Simulation summary

Within r2SCAN with HSE06 band edges, Al_Si in copper zinc silicon sulfide (Pmn21) (growth conditions giving the lowest defect formation energy) is found to have an E_form (EF at midgap) of -0.15 eV.
Within r2SCAN+rVV10, P-4m2 HgCdTe2(001) [zincblende (100)] on F-43m InSb(100) is found to have a W_sep of 0.917 J/m^2, a shortest nearest-neighbour distance across the interface of 2.72 angstrom and an interface dipole (ID) of 0.171 eV.
Within DFT-r2SCAN, K3NdSi2O7 (P63/mcm) is found to have a ⟨q_Bader⟩(K) of 0.86 e, a ⟨q_Bader⟩(Nd) of 2.27 e, a ⟨q_Bader⟩(Si) of 3.31 e and a ⟨q_Bader⟩(O) of -1.64 e.
Within DFT-r2SCAN, FePdPt2 (P4/mmm) is found to have an average volume per atom of 14.5 Å³ per atom.
Hf3MoCN3 (Amm2) was studied in MACE-MPA-0 (machine-learned potential), where its wavenumber of the lowest-lying optical phonon at the Brillouin zone centre (negative if imaginary) equals 76.17 cm^-1.
Within MACE-MPA-0 (machine-learned potential), BiGeTe2 (R-3m) (remark: without LO-TO splitting) is found to have a highest optical phonon frequency at Γ of 122 cm^-1.
Ba2SrTaO6 (C2/m) was studied in DFT-r2SCAN, where its T_Curie equals 100 K, its mean-field transition temperature TMF equals 155 K, its θCW equals 153 K and its spin wave (SW) bandwidth WSW equals 783 meV.
Within DFT-HSE06, Ir3In (Pm-3m) is found to have a theoretical bandgap energy of 0.00 eV.
Within r2SCAN + SOC, CdGa4Sb4S (R3m) (remark: The undoped crystal's own electrons and holes change the coefficient by 10 μV/K or more up to 10¹⁸ per cm³ at 600 K and up to 10¹⁹ at 900 K, and the second set's often at heavier doping and lower temperature too. Those values, of which some even have their sign reversed, hang on the gap, and on giving electrons and holes the same relaxation time. r2SCAN usually makes a gap too narrow. HSE06 gives these bands a gap of 0.55 eV) is found to have an undoped electrical conductivity over relaxation time along the a axis at 300 K of 0.0091 ×10¹⁸ per Ω m s, an undoped electrical conductivity over relaxation time along the a axis at 600 K of 0.19 ×10¹⁸ per Ω m s, an undoped electrical conductivity over relaxation time along the a axis at 900 K of 0.68 ×10¹⁸ per Ω m s, a relaxation-time-normalized electrical conductivity of the undoped crystal parallel to the c axis at 300 K of 0.0048 ×10¹⁸ per Ω m s, a relaxation-time-normalized electrical conductivity of the undoped crystal parallel to the c axis at 600 K of 0.10 ×10¹⁸ per Ω m s and a relaxation-time-normalized electrical conductivity of the undoped crystal parallel to the c axis at 900 K of 0.31 ×10¹⁸ per Ω m s.
Within DFT-r2SCAN, ScRhIn (Pnma) is found to have an unscreened Drude plasma energy of 3.47 eV, a lowest principal unscreened plasma frequency of 2.38 eV, a lowest plasmon excitation energy of 13.51 eV, a percentage of solar radiation absorbed by an opaque slab of 42 %, a luminous transmittance of a 10 nm thick film of 20 % and an energy width ΔE of the hyperbolic window of 0.00 eV.
Within DFT-r2SCAN, La3NiRu (Pmmn) is found to have a 5d-projected local density of states at the Fermi level per eV per lanthanum atom of 0.82, a 4f-projected local density of states at the Fermi level per eV per lanthanum atom of 0.078, a 3d-projected local density of states at the Fermi level per eV per nickel atom of 0.30 and a 4d-projected local density of states at the Fermi level per eV per ruthenium atom of 0.53.
Within DFT-r2SCAN, NbIn2 (P4/mmm) is found to have an unscreened Drude plasma energy of 4.31 eV, a lowest principal unscreened plasma frequency of 1.97 eV, a lowest plasmon excitation energy of 14.15 eV, a percentage of solar radiation absorbed by an opaque slab of 46 %, a luminous transmittance of a 10 nm thick film of 24 % and an energy width ΔE of the hyperbolic window of 0.21 eV.
Within DFT-r2SCAN, Sc2TiGa9 (P4/mmm) is found to have a plasma frequency of 5.73 eV, an RMS Fermi velocity of 7.21 ×10⁵ m/s, a figure of merit ρ0λ of 12.1 ×10⁻¹⁶ Ω m², a minimum plasma energy ħω_p of 5.66 eV, a plasma frequency along the direction where it is highest of 5.77 eV and a resistivity × MFP along the best axis of 11.8 ×10⁻¹⁶ Ω m².
Within r2SCAN+D3(BJ), Bi4S3 (R-3m) (using the Sb4S3 cell parameters) is found to have a near-Fermi-level density of states (DOS, window half-width ≈ 0.4 eV) of 0.180 states/eV per atom.
rock salt nickel oxide was studied in r2SCAN+U shifted to the HSE06 gap, where its direct-transition absorption onset at α = 10 × 10⁴ cm⁻¹ equals 5.02 eV, its absorption coefficient at 589 nm from direct transitions equals 0.00 per μm and its ideal solar cell efficiency for a 0.5 μm thick absorber with direct absorption only equals 0.0 %.
InOsO4 (Pnc2) was studied in DFT-HSE06, where its theoretical lowest direct bandgap equals 1.87 eV.
Mg2In4Se3S5 (R3m) (bands: hse06, direction: fastest, kelvin: 300, field: 100, length: 50) was studied in ensemble Monte Carlo (on r2SCAN's valleys corrected by HSE06), where its peak drift velocity vp of electrons equals 1.29 10⁷ cm/s, its field strength at which the electron drift velocity rises to 90% of its maximum equals 110 kV/cm, its electron vd (100 kV/cm) equals 1.11 10⁷ cm/s, its average electron energy at 100 kV/cm equals 0.112 eV, its average electron velocity over the first 50 nm at 100 kV/cm equals 1.03 10⁷ cm/s and its μe along the field (Monte Carlo) equals 160 cm²/Vs.
RhGeTe (P21) was studied in DFT-r2SCAN, where its average Bader volume of Rh equals 18.0 Å3, its average Bader volume of Ge equals 17.7 Å3 and its average Bader volume of Te equals 24.7 Å3.
a trinickel aluminide gate on a-Al2O3 was studied in r2SCAN with HSE06 band edges (remark: a learned potential made the glass; doubtful), where its EF − Ev at the interface equals 4.12 eV.
Within DFT-r2SCAN, Ba2La3Ti3NbO15 (P3c1) is found to have a ρ_calc of 6.10 g cm⁻³, a decomposition energy ΔEd (compound minus competing phases) of 7 meV per atom and an atomisation energy per atom of 6.79 eV per atom.
Within DFT-r2SCAN, β-gallium(III) selenide (Cc) is found to have a B0 of 35 GPa. In the lab, Ga2Se3 (Cc) shows a bulk modulus of 51 GPa (powder, high-pressure X-ray diffraction).
Within G0W0+BSE, NaS2TaO7 (Cmcm) is found to have an Eb (lowest direct exciton) of 0.981 eV, a photon energy of the first optically allowed exciton resonance of 3.787 eV, a reflectance at 589 nm of 10.26 % and a RI at 589 nm of 1.943.
The (20-1) surface of Ti5Te8 (C2/m) was studied in DFT-r2SCAN, where its γ_surf equals 0.40 J/m^2.
The (010) surface of CsSmMnSe3 (Cmcm) (top layer Cs, then 2 Se) was studied in r2SCAN+rVV10 (remark: 4f levels left out), where its azimuthally averaged tensile surface stress equals -0.1 N/m.
Cl_Se (site 3 of 4) in GeSb4Se7 (P-3m1) (sublattice concentration 1/28) was studied in r2SCAN+rVV10, where its lattice parameter along the a axis equals 4.034 angstrom, its c-axis length equals 22.55 angstrom, its average bond length at the dopant site (3 nearest neighbors) equals 2.915 angstrom and its volume change per atom equals 0.986 %.
MgRu6Ga5 (Immm) was studied in DFT-r2SCAN (remark: metallic, and in good metals electrons carry most of the heat), where its B/G ratio equals 2.05, its longitudinal acoustic velocity equals 5.73 km/s, its transverse sound velocity equals 3.11 km/s, its Debye velocity equals 3.47 km/s, its Debye temperature equals 432 K and its minimal lattice thermal conductivity (k_min) equals 1.2 W m-1 K-1.
C4H6ClN3Zn (P21/c) was studied in r2SCAN+rVV10, where its rate of change of the band gap with pressure equals 35.4 meV/GPa, its theoretical change in band gap per unit volumetric strain equals -0.67 eV, its theoretical aV (lowest direct gap) equals -0.67 eV and its modulus of hydrostatic compression equals 19.0 GPa.
silicon telluride (C2/c) was studied in Boltzmann equation in r2SCAN+rVV10 (remark: relaxed again to an a axis 8% shorter than its try's), where its coherence fraction κC/(κP + κC) at 300 K from r2SCAN BTE calculations equals 2.00 %, its highest-to-lowest directional ratio of lattice thermal conductivity κl at 300 K obtained by solving the BTE with r2SCAN force constants equals 10.56, its lattice contribution to the thermal conductivity along the least conducting axis at 300 K, calculated by solving the BTE with the r²SCAN functional equals 0.57 W m-1 K-1, its average frequency-normalised phonon linewidth at 300 K (Boltzmann transport, r2SCAN) equals 1.00 % and its orientation-averaged phonon thermal conductivity at 300 K from r²SCAN Boltzmann transport calculations equals 2.42 W m-1 K-1.
Pd4CuAl (C2/m) was studied in DFT-r2SCAN, where its C11 equals 228 GPa, its C12 equals 155 GPa, its C13 equals 143 GPa, its C22 equals 243 GPa, its C23 equals 122 GPa and its C33 equals 255 GPa.
WCu4 (I4/mmm) was studied in MACE-MPA-0 (machine-learned potential), where its elastic constant C44 equals 94.99 GPa, its Poisson's ratio (Hill) equals 0.341, its longitudinal wave velocity of the polycrystalline aggregate equals 4.543 km/s, its shear sound speed (polycrystalline) equals 2.234 km/s and its Debye temperature from elastic constants equals 319.2 K.
Cs5KBi2 (P-6m2) was studied in r2SCAN+rVV10, where its theoretical lowest direct bandgap equals 0.40 eV and its theoretical electronic band gap Eg with SOC included equals 0.00 eV.
Within r2SCAN+rVV10, Ba2ScAg3Bi4 (P-4m2) is found to have a C11 of 69.2 GPa, a C12 of 31.6 GPa, a C13 of 41.8 GPa, a C33 of 72.6 GPa, a C44 of 22.6 GPa and a C66 of 19.0 GPa.